Calculated properties

crystal  symmetry  experimental value  method  bulk modulus [GPa]
lanthanum copper zinc silicide LaCuZnSi₂  I-4m2  -  r2SCAN meta-GGA  101
intermetallic WRh₄  I4/m  -  PET-OMat-S (machine-learned potential)  254
SrGe₃S₄  Pm  -  r2SCAN meta-GGA  40
YScAgIn  F-43m  -  r2SCAN meta-GGA  74
iron platinum antimonide FePt₃Sb₈  P2/m  -  r2SCAN meta-GGA  102
copper cobalt selenide CuCo₅Se₈  F-43m  -  r2SCAN meta-GGA  96
Y6Bi3Sb2Te  C2/m  -  r²SCAN+rVV10  64
PtSe  P42/mmc  -  r2SCAN meta-GGA  118
strontium copper oxide Sr₂Cu₂O₅  Pna2₁  -  r²SCAN+U+rVV10  49
Y₆GeTe₃S₂  C2/m  -  r²SCAN+rVV10  76
intermetallic NiLuZn  P-62m  -  SevenNet-l3i5 (machine-learned potential)  90
La3PdGa3Ge2  P-62m  -  r2SCAN meta-GGA  73
ordered SrS₀.₈Se₀.₂  C2/m  -  MACE-MPA-0 (machine-learned potential)  46
aragonite-type PrBO₃  -  -  r2SCAN meta-GGA  121
nickel technetium oxide NiTcO₃  R3c  -  r²SCAN+U  223
intermetallic Ba₃Pd₂Zn₂  Immm  -  r2SCAN meta-GGA  28
Rh₄Si₃P  Pm  -  r2SCAN meta-GGA  204
calcium lutetium oxide CaLu₂O₄  Cmcm  -  r2SCAN meta-GGA  143
strontium nickel oxide SrNiO₂  Pmmm  -  r²SCAN+U  119
ordered Ba₀.₅Sr₀.₁₂₅Ca₀.₃₇₅  Pmn2₁  -  r2SCAN meta-GGA  11
ordered In₀.₅Ga₀.₂₅Al₀.₂₅Sb  R3m  -  SevenNet-l3i5 (machine-learned potential)  36
GeAs  R3m  -  r2SCAN meta-GGA  27
SiGe₄C  P3m1  -  PET-MAD-S 1.6 (machine-learned potential)  87
intermetallic Fe₃Ni₆Ga  Cmmm  -  r2SCAN meta-GGA  197
intermetallic Sc₈Fe₂Ag  Imm2  -  r2SCAN meta-GGA  66
intermetallic TaPd₅Au₂  I4/mmm  -  r2SCAN meta-GGA  185
intermetallic Co₂Ni₃  I4/mmm  -  r2SCAN meta-GGA  223
wurtzite CdSe  -  bulk modulus = 53 GPa  AM05  49
intermetallic TaMnGa₆  P4/mmm  -  r2SCAN meta-GGA  105
beta-ZnP2  P21/c  bulk modulus = 64.5 GPa (single crystal, ultrasonic velocities)  r2SCAN meta-GGA  76
ordered Mg₀.₂Cd₀.₈S₀.₆Te₀.₄  I-4m2  -  DFT (PBEsol)  51
intermetallic TiPd₂In₂  Pmmn  -  r2SCAN meta-GGA  117